ordered Ge₀.₅Si₂.₅N₄ (F4̄3m, cubic) was studied in GGA-PBEsol, where its lowest zone-center optical phonon frequency (negative if imaginary) equals 282.9 1/cm, its average lattice thermal conductivity at 300 K equals 80.73 W/m-K and its isotopically pure lattice thermal conductivity κ_pure at 300 K, averaged over x, y and z equals 86.13 W/m-K.

Sc₂Mg₃Cu₂ (Cmmm, orthorhombic) was studied in r²SCAN, where its magnitude of e²qQ/h at the Cu site equals 28.2 MHz and its frequency of the uppermost Cu NQR line equals 15.5 MHz.

Within r²SCAN on a learned potential's paths, Ga interstitial migration in cubic GaP (ion charge: 3, path: the easiest) is found to have a diffusion barrier of 0.97 eV.

NdAgPb (P6₃mc, hexagonal) was studied in r²SCAN, where its minimum Ag–Pb interatomic distance equals 2.89 Å and its minimum Nd–Ag interatomic distance equals 3.16 Å.

The (100) surface of B2 AuZn (Pm-3m) (ending in half a plane of Au over Zn) was studied in r²SCAN, where its E_surf equals 1.13 J/m^2.

Within r²SCAN+rVV10, C₁₈H₁₇BrO₂S (P1̄, triclinic) is found to have an energy separation between the two highest valence bands of 0.00 eV.

Co₁₂Ge₄C (P4/mmm, tetragonal) was studied in r²SCAN, where its formation energy per atom equals 0.08 eV atom⁻¹.

A Sb_Mo center in MoO₃ (Pna2₁, orthorhombic) (defect formation energy minimized over growth conditions) was studied in r²SCAN with HSE06 band edges, where its defect formation energy at the valence band maximum (q = +3) equals -0.28 eV, its defect formation energy at the valence band maximum (q = +2) equals -0.27 eV, its defect formation energy at the valence band maximum (q = 0) equals 2.48 eV and its defect formation energy at the valence band maximum (q = -1) equals 3.56 eV.

CsYSnI₆ (P312, trigonal) was studied in r²SCAN+rVV10, where its minimum Y–I interatomic distance equals 3.03 Å, its minimum Sn–I interatomic distance equals 3.16 Å and its minimum Cs–I interatomic distance equals 3.75 Å.

Zr₄C₂AsSe (P6̄m2, hexagonal) was studied in PET-MAD-S 1.6 (machine-learned potential), where its lowest zone-center optical phonon frequency (negative if imaginary) equals 93.36 1/cm.

Within r²SCAN, MoCr₂Ge (Ama2, orthorhombic) ((010) biaxial strain, ε∥ = -3%, ε⊥ = 0) is found to have a DOS within ~0.2 eV of EF of 0.606 states/eV per atom and a half-trace of the in-plane stress tensor (compression negative) of -20.79 GPa.

the orthorhombic Ca₂Si (001)/monoclinic La₂SiO₅ (101̄) interface was studied in r²SCAN+rVV10 with HSE06 band edges, where its valence-band offset (Ca₂Si minus La₂SiO₅) equals 4.31 eV and its conduction-band offset (Ca₂Si minus La₂SiO₅) equals -1.25 eV.

Within r²SCAN, LaNi₄Zn₈ (I4/mmm, tetragonal) is found to have a real dielectric function ε1(633 nm) of -3.0 and a dielectric loss factor ε″ at 633 nm wavelength of 19.

SnSO4 (P-1) was studied in r²SCAN+rVV10, where its C24 equals 4.5 GPa, its C25 equals 3.0 GPa, its C26 equals 2.0 GPa, its C34 equals -8.5 GPa, its C35 equals 11.5 GPa and its C36 equals -6.9 GPa.

Within r²SCAN, YPd2Pt3 (P6/mmm) is found to have a real dielectric function ε1(633 nm) of -9.9 and a dielectric loss factor ε″ at 633 nm wavelength of 21.

Nb₆InSi (F4₁32, cubic) was studied in r²SCAN with the coupling to phonons, where its electronic specific heat coefficient γ calculated with r2SCAN equals 53.91 mJ/(mol K²).

TaNbVW (F4̄3m, cubic) was studied in MACE-MPA-0 (machine-learned potential), where its lowest zone-center optical phonon frequency (negative if imaginary) equals 136.6 1/cm.

BiZr₄Te₃ (Pmmn, orthorhombic) was studied in r²SCAN+rVV10, where its DOS at EF equals 0.59 per eV per atom.

Within r²SCAN, SrCaB₅O₉Cl·H₂O (P1, triclinic) is found to have an average electron effective mass of 0.56 m_0.

SrMn2S4 (Fdd2) was studied in r²SCAN, where its mean onsite force constant of the strontium atoms equals 78 N/m, its mean onsite force constant of the manganese atoms equals 151 N/m and its mean onsite force constant of the sulfur atoms equals 111 N/m.

NaAg₃O₂ (Ibam, orthorhombic) was studied in r²SCAN, where its square root of the a-axis mean-square displacement of O at 298 K equals 0.132 Å, its root-mean-square displacement of oxygen atoms along b at 298 K equals 0.119 Å and its 298 K rms displacement ⟨u_c²⟩^(1/2) of oxygen atoms equals 0.115 Å.

C14H8Ag2N8 (P-1) was studied in r²SCAN+rVV10, where its C45 equals 0.9 GPa, its C46 equals -1.2 GPa and its C56 equals -0.5 GPa.

Ba₂ScPaO₆ (Fm3̄m, cubic) was studied in r²SCAN, where its volumetric mass density equals 6.85 g cm⁻³, its formation energy with respect to competing phases equals 5 meV/atom and its cohesion energy equals 6.80 eV atom⁻¹.

Ag5VS4Cl2 (Amm2) was studied in r²SCAN, where its G equals 8.1 GPa, its modulus of elasticity equals 23.1 GPa, its Poisson's ratio ν equals 0.43, its volumetric mass density equals 5.04 g cm⁻³, its K equals 51.8 GPa and its universal elastic anisotropy index equals 2.0.

Within PBEsol+DMFT, Fe₅Ga (Cmmm, orthorhombic) is found to have a calculated electronic band gap of 0.00 eV.

Within r²SCAN+U, ZnV₃O₈ (P2₁/m, monoclinic) is found to have a V/N of 12.7 Å3/atom. Experimentally, ZnV3O8 (Iba2) has a volume of 12.44 Å³/atom (diffraction).

Sc₂RhSi₃ (Cm, monoclinic) was studied in r²SCAN, where its spectral width of the hyperbolic regime equals 0.00 eV and its average imaginary part of the interband relative permittivity (800–2500 nm) equals 46.

Within r²SCAN, Mg15Mn (P-6m2) is found to have a ⟨V_Bader⟩(Mg) of 17.3 Å³ and a ⟨V_Bader⟩(Mn) of 64.0 Å³.

B₂PSb (R3m, rhombohedral) ((112̄0) in-plane biaxial strain of +3%) was studied in HSE, where its calculated minimum direct band gap equals 1.812 eV.

Within r²SCAN, NbRu₂P₁₂ (C2/c, monoclinic) is found to have a first-neighbor distance r(P–P) of 2.19 Å, a minimum Ru–P interatomic distance of 2.32 Å and a minimum Nb–P interatomic distance of 2.58 Å.

Within isotropic Eliashberg theory in r²SCAN, Sc₃O₂N (P3̄m1, trigonal) is found to have an isotropic Eliashberg Tc of 5.7 K.

Mg₃ZnSeSTe₂ (Pm, monoclinic) (SL with (m, n) = (2, 2)) was studied in DFT-LDA, where its mh* (harmonic average over directions) equals 0.472 m_0.